Calculated properties

| formula | symmetry | system | theory | remark | result | lab value |
|---|---|---|---|---|---|---|
| smithsonite (zinc carbonate) | - | - | PBEsol | - | elastic constant C44 43.39 GPa; highest Gamma-point phonon wavenumber of the calculated cell 1404 cm^-1; Poisson's ratio (Voigt–Reuss–Hill average) 0.315; polycrystalline longitudinal sound velocity 6.782 km s⁻¹; polycrystalline shear wave velocity 3.522 km s⁻¹; elastic Debye temperature θ_D 557.0 K | - |
| tetragonal calcium disilicide | - | - | PBE | - | N(E) within ~0.2 eV of E_F 0.273 states/eV per atom | - |
| TiTaIr2 | P4/mmm | - | LDA | - | N(E) within ~0.2 eV of E_F 0.670 states/eV per atom; ⟨v_F⟩ 4.133 10⁵ m/s | - |
| KMgVO₄ (potassium magnesium vanadate) | Cc, monoclinic | - | HSE06 | - | calculated bandgap 5.5 eV | - |
| VO(AsO4) | C2/m | - | r²SCAN+rVV10 | - | formation energy from the elements -1.9 eV atom⁻¹ | - |
| TiF2 | Fm-3m | - | PBEsol | - | lowest optical-branch frequency at the BZ center (negative for an imaginary mode) 314.7 cm^-1 | - |
| Ti₂NbCN₂ | I4/mmm, tetragonal | on the lattice of Ti2VCN2 | PBEsol | - | mean nearest-neighbor separation 2.068 angstrom; Nb-site bond length averaged over the 6 nearest neighbours 2.107 angstrom | - |
| NaZr₂S₃Cl₃ | P31m, trigonal | - | r²SCAN+rVV10 | - | crystallographic density D_x 3.06 g/cm3; formation energy with respect to competing phases 87 meV/atom; cohesion energy 4.82 eV atom⁻¹ | - |
| RbKO | R-3m, rhombohedral | - | rev-vdW-DF2 | - | V/N 26 Å³ per atom | - |
| cubic boron phosphide | - | -2% uniaxial strain along [111] | GW (G0W0@PBE) | - | calculated bandgap 1.7 eV | unstrained BP (F-43m): band gap = 2.0 eV (300 K) |
| α-molybdenum pentachloride | - | - | r²SCAN+U+rVV10 | - | magnetization M 0.2 μB/atom | - |
| zinc-blende InP | F-43m | - | at 0 K, r²SCAN | - | maximum r_ij^S 2.94 pm/V; maximum clamped electro-optic figure of merit n³r 89.1 pm/V; best-direction ratio of clamped n³r to the dielectric constant along the field 7.03 pm/V | - |
| Yb₅Ge₃ | P6₃/mcm, hexagonal | - | r2SCAN | the magnetic order is undecided | largest atom-resolved magnetic moment 0.34 Bohr magnetons; μ_0M 0.10 T; abs((N_↑ − N_↓)/(N_↑ + N_↓)) at E_F 94 %; energy of the lowest non-ferromagnetic order relative to the ferromagnetic state -1 meV per magnetic atom | - |
| α-platinum dioxide | P-3m1, trigonal | (0001) face | rev-vdW-DF2 | - | surface formation energy 0.2 J/m² | - |
| ZrIrSi₃ | I4mm, tetragonal | - | PET-OMAD-S (machine-learned potential) | - | V/N 16 Å³ per atom | - |
| Y₃PdC | Cmcm, orthorhombic | - | r2SCAN | - | formation energy from the elements -0.5 eV atom⁻¹ | - |
| CsLaSiS₄ | Pnma, orthorhombic | - | HSE06 | - | calculated smallest direct band-gap energy E_g,dir 3.83 eV | - |
| PbAl2C2 | P-3m1 | - | SevenNet-l3i5 (machine-learned potential) | - | formation energy from the elements 0.4 eV atom⁻¹ | - |
| Rh₃Pb₇ | Im-3m, cubic | - | r2SCAN | - | formation energy from the elements -0.1 eV atom⁻¹ | - |
| hexagonal close-packed zinc | - | at 12 GPa | LDA | - | N(E) within ~0.2 eV of E_F 0.188 states/eV per atom | - |
| Co₂NiPd | I-4, tetragonal | - | r2SCAN | - | magnetization M 1.2 μB/atom | - |
| HfI₂Cl | Amm2, orthorhombic | - | HSE06 | - | V/N 44 Å³ per atom | - |
| Cs₃FeO₃ | Amm2, orthorhombic | - | r²SCAN+rVV10 | - | crystallographic density D_x 4.92 g/cm3; cohesion energy 3.78 eV atom⁻¹ | - |
| TaMoOs4Ga2 | P4/mmm | - | PBE | - | crystallographic density D_x 16.34 g/cm3; formation energy with respect to competing phases 130 meV/atom; cohesion energy 6.74 eV atom⁻¹; density of states at the Fermi level 0.26 per eV per atom | - |
| Rb₃Mn₃O₂F₈ | Amm2, orthorhombic | - | r²SCAN+U | - | formation energy from the elements -2.7 eV atom⁻¹ | - |
| L12 NbRh₃ | - | - | PBEsol | - | crystallographic density D_x 11.73 g/cm3; mean nearest-neighbor separation 2.719 angstrom; unit cell dimension a 3.845 angstrom; Rh-site bond length averaged over the 12 nearest neighbours 2.719 angstrom | a = 3.865 Å (L1_2) |
| HfVMoC₂ | R3m, rhombohedral | - | PET-OMat-S (machine-learned potential) | - | elastic constant C44 96.39 GPa; Poisson's ratio (Voigt–Reuss–Hill average) 0.275; polycrystalline longitudinal sound velocity 6.251 km s⁻¹; polycrystalline shear wave velocity 3.480 km s⁻¹; elastic Debye temperature θ_D 502.6 K | - |
| Sr in 10 nm of Ga17In19N36 | - | - | VASP (PBE+U) | - | defect level above the VBM 0.7611 eV; e⁻ capture barrier 0.0756 eV; log10 of the SRH recombination lifetime -9.19 s | - |
| CdHgS₂ | P3m1, trigonal | at 2 GPa | r2SCAN | - | V/N 25 Å³ per atom | - |
| Cs₂PbMnCl₆ | Fm-3m, cubic | - | r²SCAN+U | - | magnetization M 0.0 μB/atom | - |
| LiCu₄Be | P-6m2, hexagonal | - | r2SCAN | - | magnetization M 0.0 μB/atom | - |
| UTaO₅ | Pma2, orthorhombic | - | r²SCAN+rVV10 | - | calculated bandgap 1.1 eV | - |